KNiF₄ (Cmcm, orthorhombic) | r²SCAN+U | largest atomic moment: 0.88 μB | magnetisation: 0.00 T | lead of parallel spins over the best other order: -14.1 meV per magnetic atom
fluorite CdF₂ (Fm3̄m, cubic), P = 12 GPa | r2SCAN | volume: 11.9 Å³ per atom [lab value: CdF2 (Fm-3m) at ambient pressure: volume = 13.03 Å³/atom (diffraction)]
CoPtAgAl₃ (P4mm, tetragonal) | PET-OMat-S (machine-learned potential) | elastic constant C44: 60.30 GPa | Poisson's ratio (Hill average): 0.380
ZnGa2SiP4 (I-42m) | r²SCAN+rVV10 | net moment: 0.00 μB per atom
K₂BeSiSe₄ (I4̄2m, tetragonal) | r2SCAN | volume: 24.6 Å³ per atom
ErMgRuH6 (F-43m) | r2SCAN | density: 6.28 g/cm³ | energy above competing phases: 48 meV/atom | states at Fermi level: 0.28 per eV per atom
Mo, -1.6% equibiaxial strain in (001) | r2SCAN | volume: 15.3 Å³ per atom [lab value: unstrained Mo (Im-3m): volume = 15.58 Å³/atom (diffraction)]
Ru₃OsSi₄ (Im3̄m, cubic) | r2SCAN | volume: 12.4 Å³ per atom